| formula | space group | case | experiment | method | remark | result |
|---|---|---|---|---|---|---|
| Hg3BeS4 | I-42m | - | - | DFT (r2SCAN) | - | largest longitudinal e 0.64 C/m²; largest longitudinal d 11.0 pC/N; largest shear d 24.9 pC/N; size of hydrostatic d 0.0 pC/N; largest longitudinal g 59.6 mV m/N; largest thickness coupling k2 2.2 % |
| Pd6ZrSb | P4/mmm | - | - | DFT (r2SCAN) | - | interband ε2 (0.5 eV) 25; interband ε2 (0.75 eV) 27; interband ε2 (1 eV) 30; interband ε2 (1.25 eV) 34; interband ε2 (1.5 eV) 32; interband ε2 (2 eV) 27 |
| HfCaSi2O7 | C2 | - | - | DFT (r2SCAN) | signs depend on the cell's orientation | Pockels coefficient (r12) -0.24 pm/V; Pockels coefficient (r61) 0.01 pm/V |
| CuRhYSi2 | I-4m2 | - | - | DFT (r2SCAN) | - | mean Bader charge (Y) 1.74 e; mean Bader charge (Rh) -1.21 e; mean Bader charge (Cu) -0.22 e; mean Bader charge (Si) -0.16 e |
| Ga3AgSr2Ge4 | P-4m2 | - | - | DFT (r2SCAN) | - | wavelength (dip in reflectance) 580 nm; reflectance (dip in reflectance) 51 % |
| La4Co3Cu | Pmm2 | - | - | DFT (r2SCAN) | - | field gradient Vzz (Cu) -10.6 ×10²¹ V/m²; field gradient's asymmetry (Cu) 0.31; quadrupole coupling size (Cu) 56.3 MHz; highest NQR line (Cu) 28.6 MHz |
| tetragonal zirconium oxide | - | Ca_Zr | - | DD-RSH-CAM | further charges may be stable | transition level above valence band (0/-2) 2.04 eV; transition level below conduction band (0/-2) 4.62 eV |
| Rb4SnO4 | P212121 | temperature: 300 | - | DFT (r2SCAN) | - | lattice thermal conductivity along c at 300 K by the Boltzmann equation in r2SCAN 0.47 W/(m K) |
| BaVS2O8 | R-3 | - | - | r²SCAN+U | - | electron mass (in the ab plane) 11 m_e; electron mass (along c) 10 m_e |
| Cu2Ti3V(PO4)6 | P1 | - | - | r²SCAN+U | - | energy of formation -2.5 eV per atom |
| ScLaS3 | Pnma | - | - | DFT (r2SCAN) | - | quadrupole coupling size (Sc) 11.4 MHz; highest NQR line (Sc) 2.25 MHz |
| In2CaBaCl6 | R3 | - | - | r²SCAN + SOC | - | valence spin splitting 0.00 meV; conduction spin splitting 38 meV; conduction spin splitting coefficient α 0.25 eV Å |
| rutile manganese difluoride | - | - | - | r²SCAN + SOC | - | magnetic anisotropy constant 0.46 MJ/m³; magnetic anisotropy energy 0.11 meV per magnetic atom |
| ZnCu2O3 | Pmmn | - | - | r²SCAN+U | - | field gradient Vzz (Cu) -9.45 ×10²¹ V/m²; field gradient's asymmetry (Cu) 0.08; quadrupole coupling size (Cu) 50.2 MHz; highest NQR line (Cu) 25.2 MHz; field gradient Vzz (Zn) -4.49 ×10²¹ V/m²; field gradient's asymmetry (Zn) 0.06 |
| WZr3Se8 | R-3m | - | - | rVV10 | - | density 5.986 g/cm³; mean distance to the nearest neighbour 2.655 Å; lattice constant a 7.404 Å; lattice constant c 19.09 Å; mean distance from the W site to its 6 nearest neighbours 2.619 Å |
| ZrNi2ZnAl4 | I4/mmm | - | - | DFT (r2SCAN) | - | bulk modulus 130 GPa |
| cobalt sesquioxide (Co2O3) | Cm | - | - | r²SCAN+U+rVV10 | - | largest atomic moment 2.95 μB; magnetisation 0.00 T |
| non-crystalline Zn0.52Ga0.24Al0.17Zr0.07Ox | - | - | - | r²SCAN+rVV10 | a learned potential made the glass | harmonic heat capacity (100 K) 0.228 J/(g K); harmonic heat capacity (150 K) 0.333 J/(g K); harmonic heat capacity (200 K) 0.415 J/(g K); harmonic heat capacity (250 K) 0.477 J/(g K); harmonic heat capacity (300 K) 0.523 J/(g K); harmonic heat capacity (400 K) 0.582 J/(g K) |
| YLi3S3 | R-3 | - | - | HSE06 with independent particles, at long wavelengths | - | long-wave birefringence by independent particles on HSE06's bands 0.016; long-wave refractive index by independent particles on HSE06's bands 2.09 |
| CuGa3As2Se2 | P-4m2 | - | - | PET-OMat-S (machine-learned potential) | - | volume 23 Å³ per atom |
| C7H6CuIN4 | P-1 | - | volume 12.39 Å³/atom (293 K, diffraction) | r²SCAN+rVV10 | - | volume 12 Å³ per atom |
| Mn7CuLa8O24 | P4/mmm | - | - | r²SCAN+U | - | states at the Fermi level per eV per atom of its element (La 5d) 0.002; states at the Fermi level per eV per atom of its element (La 4f) 0.002; states at the Fermi level per eV per atom of its element (Cu 3d) 0.31; states at the Fermi level per eV per atom of its element (Mn 3d) 0.20; states at the Fermi level per eV per atom of its element (O 2p) 0.047 |
| V2Zn5In | C222 | - | - | DFT (PBEsol) | - | lowest optical phonon at the zone centre (negative if imaginary) 63.96 cm⁻¹ |
| Cu(111) in contact with SnO2(110) (rutile structure) | - | - | - | r²SCAN+rVV10 | - | spacing 1.53 Å |
| Zr(0001) deposited on CuCl(110) | - | - | - | r²SCAN+rVV10 | - | shortest distance across 2.60 Å; interface dipole -0.41 eV |
| PbAg2F4 | I41/amd | - | - | DFT (r2SCAN) | - | calculated least direct gap with spin-orbit coupling 2.52 eV |
| Al7GaO12 | R-3 | - | - | DFT (r2SCAN) | - | volume 9 Å³ per atom |
| GaAgFe | P4/nmm | - | - | DFT (r2SCAN) | - | plasma frequency 6.02 eV; rms Fermi velocity 8.52 ×10⁵ m/s; resistivity times mean free path 12.5 ×10⁻¹⁶ Ω m²; lowest plasma frequency 5.53 eV; highest plasma frequency 6.25 eV; resistivity times mean free path along best axis 11.3 ×10⁻¹⁶ Ω m² |
| HfY14CaON15 | Pmma | - | - | r²SCAN+rVV10 | - | bulk modulus 174 GPa |
| CdZnSe (Cd fraction 0.743) | F-43m | random mixed crystal | - | hybrid DFT (HSE06) | - | calculated band gap with spin-orbit coupling 1.58 eV; calculated gap bowing 0.38 eV |
| Fe2Ca9N8 | C2/m | - | - | DFT (r2SCAN) | - | elastic constant (C44) 48.0 GPa; elastic constant (C55) 34.2 GPa; elastic constant (C66) 47.2 GPa; elastic constant (C15) 10.5 GPa; elastic constant (C25) -0.1 GPa; elastic constant (C35) 16.0 GPa |
| Sn2Zn2Ba | I4/mmm | - | - | DFT (r2SCAN) | - | unscreened plasma energy of free electrons 3.58 eV; least unscreened plasma energy over polarisations 2.73 eV; lowest plasmon 11.70 eV; sunlight absorbed by an opaque piece 44 %; daylight through a 10 nm film 17 %; width of hyperbolic range 0.00 eV |